compound; symmetry; system; method; result; measured
Ni3AuSn2; P63/mmc, no. 194; +1.5% isotropic strain within the (0001) plane; vdW-DF2; D(E) averaged from about 0.4 eV below to about 0.4 eV above EF 0.559 states/eV per atom; -
SrVO(PO4); C2/c, no. 15; -; r2SCAN+U; net magnetization 0.25 μB per atom; -
ordered Mg0.5Zn0.5Zr; P4/mmm, no. 123; -; r²SCAN; product of resistivity and electron mean free path along the c direction 18.10 10⁻¹⁶ Ω m²; -
BiMnTeO6; P21/c, no. 14; -; r2SCAN+U; elastic stiffness C46 -18.6 GPa; -
21H-SiC; -; evaluated at temperature T = 600 K; r²SCAN; "frequency at 50% cumulative lattice thermal conductivity 203 cm⁻¹; frequency at 90% cumulative lattice thermal conductivity 381 cm⁻¹"; -
Be2V(PO4)2; P-3c1, no. 165; double counting: following, bands: r2scan, kelvin: 600; r2SCAN+DMFT at 600 K; share of the density of states projected onto magnetic ions at the poorer gap edge in dynamical mean-field theory (0 if there is no gap or a wide band sets it) 88 %; -
C16H4F10N4; P-1; at 2 GPa; rVV10; volume per atom 9.7 A^3/atom; C16H4F10N4 (P-1) at ambient pressure: volume 10.82 Å³/atom (100 K, diffraction)
Tl2OsI2Br4; C2/m, no. 12; -; r2SCAN+rVV10; "mh* (2° from c*) 1.2 m0; b-axis hole mass mh,b 2.1 m0; hole effective mass at 2° from the a axis 8.0 m0"; -